First-principles data

* Ni4Al (space group I4/m), (001) surface, 3.5 Å film: PBEsol+DMFT electronic heat capacity coefficient γ 42.400 mJ/(mol K²)
* SrCu₂As₂ (strontium copper arsenide), thin (100)-oriented layer, film thickness ~11 Å, plane indexed on the ordered lattice, Pd replacing the outermost Cu atoms: PBEsol+DMFT electronic heat capacity coefficient γ 4.380 mJ/(mol K²)
* ordered CrTa₀.₅Nb₀.₅C₂ (space group R3̄m), R3̄m atomic arrangement with 20% mixed pairs: PBEsol+DMFT electronic heat capacity coefficient γ 21.040 mJ/(mol K²)
* ordered VS₀.₅Se₁.₅ (space group Pmm2), keeping the Mo₂SSe₃ lattice: PBEsol+DMFT electronic heat capacity coefficient γ 14.922 mJ/(mol K²)
* LiRh₂Si (lithium rhodium silicide) (space group Immm): PBEsol+DMFT electronic heat capacity coefficient γ 2.420 mJ/(mol K²)
* BaNiGe3 (space group Fmm2): PBEsol+DMFT electronic heat capacity coefficient γ 4.575 mJ/(mol K²)
* ZrTaV4 (space group F-43m), 1 + 1 superlattice: PBEsol+DMFT electronic heat capacity coefficient γ 36.240 mJ/(mol K²)
* Ir3Rh (space group Pm-3m), (111) surface, 4.4 Å film: PBEsol+DMFT electronic heat capacity coefficient γ 19.952 mJ/(mol K²)
* V5S8 (space group C2/m), +1% biaxial strain in the (100) plane: PBEsol+DMFT electronic heat capacity coefficient γ 73.92 mJ/(mol K²)
* Ti₂BiSb₃ (titanium bismuth antimonide) (space group Fmm2): PBEsol+DMFT electronic heat capacity coefficient γ 4.560 mJ/(mol K²)
* Co₄AgRu₅ intermetallic (space group P4/mmm): PBEsol+DMFT electronic heat capacity coefficient γ 58.59 mJ/(mol K²)
* Fe₃Si₄ (iron silicide) (space group C2/m), (010) face, 5.4 Å thick film: PBEsol+DMFT electronic heat capacity coefficient γ 95.69 mJ/(mol K²)
* ScRu2Bi (space group Fm-3m), (110) surface, 4.5 Å film: PBEsol+DMFT electronic heat capacity coefficient γ 9.908 mJ/(mol K²)
* TaWPd6 (space group Cmmm): PBEsol+DMFT electronic heat capacity coefficient γ 7.600 mJ/(mol K²)
* Hf₃V₂S₁₀ (hafnium vanadium sulfide) (space group C2/m): PBEsol+DMFT electronic heat capacity coefficient γ 47.05 mJ/(mol K²)
* V₃AgS₆ (vanadium silver sulfide) (space group R3̄): PBEsol+DMFT electronic heat capacity coefficient γ 21.79 mJ/(mol K²)
* MoPt2 (space group Immm), +1% biaxial strain in the (010) plane: PBEsol+DMFT electronic heat capacity coefficient γ 4.905 mJ/(mol K²)
* W2Mo2CrC5 (space group Pm), Amm2 order with 0% unlike pairs: PBEsol+DMFT electronic heat capacity coefficient γ 5.08 mJ/(mol K²)
* LiBaNb2O6 (space group P4/mmm): PBEsol+DMFT electronic heat capacity coefficient γ 6.11 mJ/(mol K²)
* ZrVMo₂N₄ (zirconium vanadium molybdenum nitride) (space group P3m1): PBEsol+DMFT electronic heat capacity coefficient γ 15.272 mJ/(mol K²)
* CrCo2 (space group Cmcm), (010) surface, 12.8 Å film: PBEsol+DMFT electronic heat capacity coefficient γ 20.751 mJ/(mol K²)
* VReSe₃Te (space group Pm), (001)-plane biaxial strain: -2%: PBEsol+DMFT electronic heat capacity coefficient γ 4.368 mJ/(mol K²)
* ScIrRuB₂ (scandium iridium ruthenium boride) (space group I4̄m2): PBEsol+DMFT electronic heat capacity coefficient γ 4.020 mJ/(mol K²)
* Co₃Ni intermetallic (space group P6̄m2), pressurized to 16 GPa: PBEsol+DMFT electronic heat capacity coefficient γ 45.56 mJ/(mol K²)
* TaTi₂S₂Se₄ (space group Cm), (001)-plane biaxial strain: -1.5%: PBEsol+DMFT electronic heat capacity coefficient γ 10.863 mJ/(mol K²)
* TiMn₂Ga intermetallic (space group Fm3̄m), (001)-plane biaxial strain: -1.2%: PBEsol+DMFT electronic heat capacity coefficient γ 61.00 mJ/(mol K²)
* Zr₅Mo intermetallic (space group Cmmm): PBEsol+DMFT electronic heat capacity coefficient γ 16.830 mJ/(mol K²)
* La4HfZrRu2As4O4 (space group I-42m): PBEsol+DMFT electronic heat capacity coefficient γ 22.16 mJ/(mol K²)
* VPd₆Au₂ intermetallic (space group C2/m): PBEsol+DMFT electronic heat capacity coefficient γ 44.658 mJ/(mol K²)
* Co₂CuSn₄ intermetallic (space group R3̄m), (101̄1) face, 10.5 Å thick film: PBEsol+DMFT electronic heat capacity coefficient γ 23.982 mJ/(mol K²)
* marcasite-type nickel diselenide (NiSe2) (space group Pnnm): PBEsol+DMFT electronic heat capacity coefficient γ 5.208 mJ/(mol K²) [experiment: NiSe2 (Pa-3): Sommerfeld coefficient 8.49 mJ/(mol K²) (by heat capacity)]
* Heusler MgNi₂In (space group Fm3̄m): PBEsol+DMFT electronic heat capacity coefficient γ 6.516 mJ/(mol K²)